Simulation summary

With HSE06, we obtain for GaAl3O6 in Cm a calculated band gap of 5.71 eV. As measured, GaAl3O6 (alloy, R-3c) has a band gap of 7.88 eV (film, XPS energy-loss onset).
With HSE06, we obtain for RuPo2 in Pbcn, no. 60 a calculated band gap of 0.47 eV.
Calculations on LuNi2B2Ge in I4/mmm, no. 139 with r2SCAN+rVV10 yield a calculated band gap of 0.00 eV.
With PBE0@PBE, we obtain for the (110) surface of Zn3SO2 in Cmc21 (5.2 Å film) a calculated band gap of 4.10 eV.
With r2SCAN+rVV10, we obtain for SrCuAlS3 in Cmcm, no. 63 a calculated band gap of 1.35 eV.
With optB86b-vdW, we obtain for Al2GeI8 in C2/m, no. 12 a calculated band gap of 2.49 eV.
With HSE06, we obtain for K3La2InO6 in C2/m, no. 12 a calculated band gap of 4.37 eV.
Calculations on Ca2O(OH)2 in P-3m1, no. 164 with r2SCAN+rVV10 yield a calculated band gap of 4.56 eV.
With r2SCAN, we obtain for delafossite PtCoO2 (+3% biaxial strain in the (0001) plane) a calculated band gap of 0.00 eV. Experimentally, unstrained PtCoO2 (delafossite 3R, R-3m) has a band gap of 0 eV (metallic, no gap).
Calculations on Li2AgF4 in Aea2, no. 41 with r2SCAN yield a calculated band gap of 0.61 eV.
With r2SCAN, we obtain for loellingite FeAs2 (-3% uniaxial strain along [100]) a calculated band gap of 0.50 eV. In the lab, unstrained FeAs2 (marcasite/loellingite type, Pnnm) shows a band gap of 0.22 eV (thermal gap, from slope Eg/2kT, intrinsic above 170 K, resistivity vs temperature).
With r2SCAN, we obtain for PdBe5 in F-43m, no. 216 a calculated band gap of 0.00 eV.
Calculations on cubic ZnS (+1.6% biaxial strain in the (001) plane) with PBE0@PBE yield a calculated band gap of 4.02 eV. Measurements on unstrained ZnS (zinc blende, F-43m) find a band gap of 3.7 eV.
With an optimally tuned hybrid with spin-orbit coupling, we obtain for tetragonal Pb3O4 a calculated band gap of 2.35 eV. As measured, it has a band gap of 2.1 eV (powder, optical).
With PBEsol, we obtain for Ge3SnSi2N8 in Pm, no. 6 a calculated band gap of 2.12 eV.
With HSE06, we obtain for CsRb2ScTa2O8 in P-3m1, no. 164 a calculated band gap of 5.94 eV.